First-principles data

In the lab, GeSe0.5S0.5 (alloy, Pnma) shows a band gap of 1.38 eV (polarised absorption and photoreflectance). At the HSE06 level, ordered GeSe$_{0.5}$S$_{0.5}$ (space group Pmc2$_{1}$) shows a calculated band gap of 1.6 eV.

According to HSE06, NbSe$_{2}$I$_{2}$ (space group C2/m) has a calculated band gap of 1.8 eV.